{"formula": "rhombohedral ordered Sc2Mg0.5Zn0.5Al", "sg": "R-3m", "xc": "r²SCAN", "atomic volume [Å³/atom]": 19.9}
{"formula": "Sc3GaAlN5", "sg": "Imm2", "xc": "HSE", "atomic volume [Å³/atom]": 10.4}
{"formula": "antifluorite sodium sulphide", "xc": "vdW-DF-cx", "atomic volume [Å³/atom]": 23.6, "experiment": "volume 23.39 Å³/atom (diffraction)"}
{"formula": "hexagonal CsZnAs", "sg": "P-6m2", "xc": "r²SCAN", "atomic volume [Å³/atom]": 30.7}
{"formula": "CsAuHgTeSe", "sg": "Pmma", "case": "2 + 2 superlattice", "xc": "PET-OMat-S (machine-learned potential)", "atomic volume [Å³/atom]": 37.1}
{"formula": "monoclinic barium tungstate (BaWO4)", "sg": "P2_1/c", "xc": "r²SCAN+U", "atomic volume [Å³/atom]": 14.9}
{"formula": "Ba3Sr2Al5Sn", "sg": "P-6m2", "xc": "r²SCAN", "atomic volume [Å³/atom]": 31.1}
{"formula": "tetragonal Hf3Cu", "sg": "P4/mmm", "xc": "GGA-PBEsol", "atomic volume [Å³/atom]": 18.9}
{"formula": "rhombohedral CsLaO2", "sg": "R-3m", "xc": "LDA", "atomic volume [Å³/atom]": 19.9}
{"formula": "hexagonal TaW2VP4", "sg": "P-6m2", "xc": "r²SCAN+SOC", "atomic volume [Å³/atom]": 14.5}
{"formula": "trigonal Be3Zn3S5Se", "sg": "P3m1", "xc": "PET-MAD-S 1.6 (machine-learned potential)", "atomic volume [Å³/atom]": 17.5}
{"formula": "trigonal Rb2KCl3", "sg": "P-3m1", "xc": "WC", "atomic volume [Å³/atom]": 33.7}